Task: estimate the r²SCAN result for As1 Ba2 O6 Sc1 [Fm-3m].
Answer: energy above hull (E_hull) 78 meV/atom, atomisation energy per atom 5.63 eV/atom and crystallographic density Dx 6.35 g cm⁻³

Q: What does r²SCAN give for Ca2 O8 Pd3 [C2/m]?
A: The optical dielectric constant is 6.24, the min ω_opt(Γ) is 163 cm-1 and the maximum zone-center phonon frequency with LO-TO splitting is 666 cm-1.

Q: What does WC give for Hf1 In2 Rh4 Si1 [P4/mmm]?
A: The density of electronic states g(E) within roughly 0.2 eV on either side of the Fermi level is 0.482 states/eV per atom.

Q: What does r²SCAN give for Ba2 Ge1 O4 [P21/m]?
A: The splitting of the top two valence bands is 0.05 eV.

Task: estimate the r2SCAN+rVV10 result for Ag2 Br8 Na1 Sb1 [P2/m].
Answer: EF-referenced center of mass of the occupied Br 4p partial DOS -2.27 eV

Task: estimate the r²SCAN result for Ag1 Au2 Nb1 [P4/mmm].
Answer: electric field gradient (EFG) Vzz at niobium nuclei 1.95 ×10²¹ V/m², Nb quadrupolar asymmetry parameter ηQ 0.00, Nb quadrupolar coupling constant CQ (absolute value) 15.1 MHz, maximum niobium nuclear quadrupole resonance (NQR) frequency 2.51 MHz, electric field gradient (EFG) Vzz at silver nuclei 1.99 ×10²¹ V/m² and Ag quadrupolar asymmetry parameter ηQ 0.00

Task: estimate the r2SCAN+rVV10 result for Hf3 S6 Y1 [I41/amd].
Answer: net magnetic moment μ 0.00 μB/atom

Q: What does HSE06 give for Au1 O1 Sc1 Se1 [Cmme]?
A: The V/N is 17.1 Å³/atom.

Q: What does r²SCAN give for C4 Ti3 V1 [R-3m]?
A: The ΔEf is -0.88 eV/atom.

Task: estimate the r2SCAN+rVV10 result for a-(Hf0.63Si0.37)O2 (remark: a learned potential made the glass).
Answer: mass density ρm 6.68 g cm⁻³

Q: What does r²SCAN give for Al1 Ba2 Ga3 [Cm]?
A: The real part of the dielectric function at 633 nm is 6.1 and the imaginary part of the dielectric constant at a wavelength of 633 nm is 31.

Q: What does r²SCAN give for MgSiP2 [P41212]?
A: The calculated bandgap energy is 1.68 eV.
When MgSiP2 (chalcopyrite, I-42d) is measured, the band gap is 2.34 eV (UV-vis-NIR transmittance).

Task: estimate the r²SCAN result for BaMg4Al [Pmma].
Answer: 5d-projected local density of states at the Fermi level per eV per barium atom 0.82 and 3p-projected local density of states at the Fermi level per eV per aluminum atom 0.37

Task: estimate the r²SCAN result for Cu2AgAu [Fm-3m].
Answer: reflectivity at 450 nm 58 %, reflectivity at 550 nm 71 %, reflectivity at 633 nm 81 % and reflectivity at 650 nm 84 %

Q: What does r²SCAN give for Al3 In1 Sb4 [I-42m] ((100) in-plane biaxial strain of +2%, no out-of-plane cell relaxation)?
A: The lowest ω_opt(Γ) (< 0 if imaginary) is 63.22 cm-1.

Q: What does HSE06 give for LiMgOF [P-6m2]?
A: The calculated bandgap energy is 6.22 eV.

Q: What does r²SCAN give for TiVC2 [P63/mmc]?
A: The ratio of absorption cross-section to particle volume for a small sphere suspended in water at wavelengths of 400 to 700 nm is 13 μm²/μm³ and the ratio of absorption cross-section to particle volume for a small sphere suspended in water at wavelengths of 700 to 1350 nm is 2.7 μm²/μm³.

Task: estimate the r²SCAN result for Ge1 O3 Pb1 [Pm-3m].
Answer: germanium 4p occupation number per atom 1.0, occupied Ge 4p band center relative to the valence band maximum -5.93 eV, oxygen 2p occupation number per atom 5.0 and occupied O 2p band center relative to the valence band maximum -2.90 eV

Q: What does r²SCAN give for As1 F6 Rb1 [R-3]?
A: The fluorine 2p occupation number per atom is 5.6 and the occupied F 2p band center relative to the valence band maximum is -1.58 eV.

Task: estimate the r2SCAN+rVV10 result for Y3Ag3ZrTe8 [R-3m] (remark: has imaginary modes).
Answer: most negative phonon frequency -30 cm-1, maximum phonon frequency 197 cm-1 and highest zone-center longitudinal optical phonon frequency 197 cm-1

Q: What does r²SCAN give for Au2 Cu1 Zn1 [P4/mmm]?
A: The average QTAIM atomic volume of Cu is 11.3 Å³, the average QTAIM atomic volume of Au is 18.9 Å³ and the average QTAIM atomic volume of Zn is 11.0 Å³.

Task: estimate the r2SCAN with HSE06 band edges result for a vacant nitrogen site (Va_{N}) in B1 La3 N2 O3 [Pnma] (growth environment most conducive to this defect, lattice site 4c (0.24, 0.25, 0.3)) (remark: further charges may be stable).
Answer: formation energy (EF = Eg/2) -0.23 eV

Q: What does r2SCAN+rVV10 give for the (001) surface of I2 P1 Re2 S4 [P-1]?
A: The surface ionization potential is 5.99 eV.

Q: What does r²SCAN give for CsNaBr2 [P4/nmm]?
A: The V/N is 38.3 Å³/atom.

Q: What does r2SCAN+U give for Fe1 O6 W1 Zn2 [P1]?
A: The electron DOS effective mass is 2.8 m_e, the CB effective density of states at 300 K is 1.2e+20 cm^-3, the energy difference from the first conduction band to the next with the same spin is 0.07 eV, the effective mass (holes) is 34 m_e, the hole density-of-states effective mass is 16 m_e and the effective density of states at the valence band edge at 300 K is 1.7e+21 cm^-3.

Q: What does r²SCAN give for Ba3 Mg1 O9 Sb2 [P-3m1]?
A: The effective mass of electrons is 0.27 m_e.

Q: What does PBEsol+DMFT give for aluminum on the mercury site (Al_{Hg}) in Hg2 Ni1 O6 Te1 [R-3] (1 out of 8) (remark: not the ground state)?
A: The long-time d-shell moment in the paramagnet (maximum over sites) is 1.880 Bohr magnetons and the max. d-shell μ_inst is 1.916 Bohr magnetons.

Q: What does r²SCAN give for RbSCN [Pnma]?
A: The r²SCAN energy gap without spin-orbit interaction is 4.59 eV.

Task: estimate the r2SCAN+rVV10 result for Sr6SbP2Cl3 [C2/m].
Answer: electric field gradient (EFG) Vzz at antimony nuclei 8.56 ×10²¹ V/m², Sb quadrupolar asymmetry parameter ηQ 0.44, Sb quadrupolar coupling constant CQ (absolute value) 112 MHz, maximum antimony nuclear quadrupole resonance (NQR) frequency 32.5 MHz, electric field gradient (EFG) Vzz at phosphorus nuclei 1.93 ×10²¹ V/m² and P quadrupolar asymmetry parameter ηQ 0.23

Q: What does optPBE-vdW give for chlorine on the fluorine site (Cl_{F}) (6-fold site) in Cs2 F6 Rb1 Ti1 [I4/m] (1 out of 18) (remark: doubtful: it includes the strain energy of another functional's geometry)?
A: The substitution energy E_sub is 2.11 eV.

Q: What does RPA+ on r2SCAN's orbitals give for Va_{P}-mediated As_{P} diffusion in zinc blende InP (q=-1) (remark: this method missed its lab check)?
A: The migration barrier in all three dimensions is 2.11 eV.

Task: estimate the r²SCAN result for trigonal Cr2S3.
Answer: root-mean-square displacement of chromium along the c axis at 298 K 0.073 Å, root-mean-square displacement of chromium perpendicular to the c axis at 298 K 0.072 Å, root-mean-square displacement of sulfur along the c axis at 298 K 0.080 Å and root-mean-square displacement of sulfur perpendicular to the c axis at 298 K 0.074 Å